Calculated properties

LDA predicts that Si4GeC3 [No. 215] has a mixing energy relative to SiC and SiGe in the F-43m structure of 397.1 meV/atom.
r2SCAN+rVV10 predicts that GaSiS [No. 166] has a DOS effective mass of electrons mde of 0.20 m0, a minimum directional electron effective mass of 0.20 m0, an electron effective mass in the heaviest direction of 0.24 m0, an energy of the next band above the CBM at the same k-point, relative to the CBM of 1.10 eV, a hole density-of-states effective mass of 1.01 m0 and an effective hole mass mh* along the direction of smallest mass of 0.21 m0.
r²SCAN gives LaY2Si2 [I4/mmm] a V/N of 27 Å³ per atom.
GGA-PBEsol gives AlB2-type TaB2 an in-plane ρ0 × λ (⊥ c) of 5.826 10⁻¹⁶ Ω m² and a ρλ along the c-axis of 5.517 10⁻¹⁶ Ω m².
GGA-PBE predicts that PbGeC2 [No. 115] (ε_[110] = +1%, uniaxial) has a lowest optical phonon frequency at Γ (imaginary shown as negative) of 127.1 cm-1.
r²SCAN predicts that AlAgS2 [No. 156] has a theoretical electronic band gap of 2.3 eV. In the lab, AlAgS2 (I-42d) shows a band gap of 3.19 eV (single crystal, 300 K, thermoreflectance).
PET-OMAD-S (machine-learned potential) predicts that HfZrAlN3 [I4mm] has a V/N of 11 Å³ per atom.
r²SCAN gives Cs2BrClF2 [No. 166] a magnetic moment per atom of 0.0 μB/atom.
r2SCAN+rVV10 gives zinc blende CuI a Debye velocity vD of 1.80 km/s, a max. P-wave velocity VP over all directions of 3.62 km/s, a minimum sound velocity over all directions of 1.22 km/s, a Zac (polycrystalline) of 20.1 MRayl and a Cahill minimum thermal conductivity κ_min at 300 K of 0.40 W/m·K.
r²SCAN gives RuLaPO [No. 129] a ρ_calc of 6.84 g/cm³, an energy relative to competing phases of -132 meV/atom, a cohesive energy per atom of 6.37 eV/atom and a total density of states (TDOS) at EF of 0.30 per eV per atom.
r²SCAN predicts that anatase-type ZrO2 has a static εr of 15. As measured, ZrO2 (phase not stated) has a static permittivity of 25 (gate dielectric).
r²SCAN predicts that Mg2InO2(BO3) [Pm] has a ρ_calc of 4.52 g/cm³, an energy relative to competing phases of 26 meV/atom and a cohesive energy per atom of 5.49 eV/atom.
r2SCAN+rVV10 predicts that Mn3TeO6 [No. 148] has a ρ_calc of 5.41 g/cm³, an energy relative to competing phases of 138 meV/atom and a cohesive energy per atom of 4.73 eV/atom. Measurements on Mn3TeO6 (R-3) find a density of 5.31 g/cm³ (Mg3TeO6 type, X-ray density).
r²SCAN predicts that Sn5In3Au4 [No. 215] has a theoretical electronic band gap of 0.0 eV.
HSE gives PtCs2Te2 [No. 71] a theoretical electronic band gap of 1.8 eV.
GGA-PBEsol gives SiO2 [No. 141] (uniaxial [100] strain of -2.4%, laterally clamped) a strain energy of 8.437 meV/atom and a stress along the uniaxial loading direction (positive for tension) of -13.31 GPa.
r2SCAN+rVV10 predicts that half-Heusler BiPtSc has a ρ_calc of 11.06 g/cm³, an energy relative to competing phases of -156 meV/atom, a cohesive energy per atom of 5.34 eV/atom and a total density of states (TDOS) at EF of 0.01 per eV per atom.
r²SCAN gives zinc blende SiC (+1% biaxial (001) strain at constant perpendicular cell length) a harmonic average of the effective mass of holes over crystal directions of 0.454 m0. As measured, unstrained SiC (3C, F-43m) has a hole mass of 0.45 m_e.
HSE gives ScLiCs2Cl6 [No. 225] a theoretical direct gap Eg^dir of 5.38 eV.
isotropic Eliashberg theory in r2SCAN gives Zn2PtTi [No. 216] a Tc (isotropic Migdal–Eliashberg) of 0.3 K.
r²SCAN gives GaNi3Co [No. 65] a maximum on-site magnetic moment of 1.95 μ_B, a saturation magnetization of 0.64 T, an abs((N_↑ − N_↓)/(N_↑ + N_↓)) at EF of 53 % and an energy by which FM order is favored over the best competing order of 9.7 meV per magnetic atom.
r²SCAN predicts that Cu2MgCaP2 [No. 164] has a magnetic moment per atom of 0.0 μB/atom.
GGA-PBE predicts that BaCrSe2 [P4/nmm] has a magnetic moment per atom of 0.0 μB/atom.
optB86b-vdW gives BiCH3Cl2 [No. 8] a ρ_calc of 3.63 g/cm³ and an energy relative to competing phases of 122 meV/atom.
r²SCAN predicts that AuIn3 [C2/m] (-2.25% biaxial strain in the (001) plane) has an average DOS within approximately ±0.2 eV of the Fermi level of 0.357 states/eV per atom.
GW (G0W0 from r2SCAN) predicts that LiSi7S [P-3m1] has a theoretical electronic band gap of 1.5 eV.
DD-RSH-CAM with spin-orbit coupling gives CaPtH6 [F-43m] a theoretical electronic band gap of 5.3 eV.
r2SCAN+rVV10 predicts that LiCs2I3 [No. 63] has a magnetic moment per atom of 0.0 μB/atom.
G0W0 from r2SCAN predicts that LiBePO4 [R3] has a minimum direct G0W0 band gap (r2SCAN starting point) of 10.13 eV and a ΔEg (direct minus fundamental, G0W0 from r²SCAN) of 0.11 eV.
HSE06+D3(BJ) predicts that B3 BeSe has a theoretical direct band gap of 5.545 eV. In experiments on it, the smallest direct gap is 5.5 eV (zincblende, direct gap at zone centre).
r2SCAN+rVV10 gives SrOHBr [No. 198] a ρ_calc of 4.03 g/cm³, an energy relative to competing phases of -55 meV/atom and a cohesive energy per atom of 4.38 eV/atom.
GGA-PBE gives NiSc2Ge [No. 11] a ρ_calc of 5.09 g/cm³, an energy relative to competing phases of 29 meV/atom, a cohesive energy per atom of 4.89 eV/atom and a total density of states (TDOS) at EF of 0.26 per eV per atom.